DFT results

- Fe2Ir [Cmcm, orthorhombic]: r2SCAN meta-GGA K0 221 GPa
- ZrPd5Ag2 [I4/mmm, tetragonal]: DFT (PBEsol) K0 171 GPa
- Ni2Be2P [P3m1]: r2SCAN meta-GGA K0 174 GPa
- Y5Zr3N8 [R-3m, rhombohedral]: r2SCAN meta-GGA K0 204 GPa
- ErCoCu [Imma, orthorhombic]: PET-OMat-S (machine-learned potential) K0 108 GPa
- Zr2Ni2In [P4/mbm, tetragonal]: r2SCAN meta-GGA K0 139 GPa
- ScAg2Si2 [I4/mmm]: r2SCAN meta-GGA K0 110 GPa
- Y5BiTe5 [C2/m, monoclinic]: r2SCAN+rVV10 K0 52 GPa
- Mo2Co3Ir3 [Pm]: r2SCAN meta-GGA K0 280 GPa
- Ni2Te3Se [C2/m, monoclinic]: r2SCAN+rVV10 K0 55 GPa
- polar orthorhombic HfO2 [Pca21, orthorhombic]: r2SCAN+rVV10 K0 229 GPa [expt.: HfO2 (PbCl2 type, Pnma): bulk modulus 340 GPa]
- MgGa2S4 [I-42m]: r2SCAN meta-GGA K0 47 GPa
- orthorhombic CsPbBr3: r2SCAN meta-GGA K0 19 GPa [expt.: bulk modulus 15 GPa (orange 3D perovskite, single crystal, high-pressure single-crystal XRD)]
- Cu2WSe4 [I-42m, tetragonal]: r2SCAN+rVV10 K0 29 GPa
- VPtGa [P63/mmc, hexagonal]: HSE06 hybrid DFT (remark: not the ground state; doubtful) K0 198 GPa
- CoAgSn4 [P4/mmm, tetragonal]: MACE-MPA-0 (machine-learned potential) K0 67 GPa
- Y5Cu2Sb [I4/mcm, tetragonal]: r2SCAN meta-GGA K0 64 GPa
- double perovskite NaLa2RuO6: r2SCAN meta-GGA K0 116 GPa
- AgPbTeF [P4/nmm, tetragonal]: SevenNet-l3i5 (machine-learned potential) K0 42 GPa
- Sc5Rh4Pt [P4/mmm, tetragonal]: r2SCAN meta-GGA K0 151 GPa
- YRu2Ga2C [P4/mmm]: DFT (PBEsol) K0 178 GPa
- Mg6Ga5Al [Immm, orthorhombic]: r2SCAN meta-GGA K0 56 GPa
- Ta7Nb2 [P-3m1, trigonal]: r2SCAN meta-GGA K0 197 GPa
- TiV3B4 [Pmm2, orthorhombic]: r2SCAN meta-GGA K0 266 GPa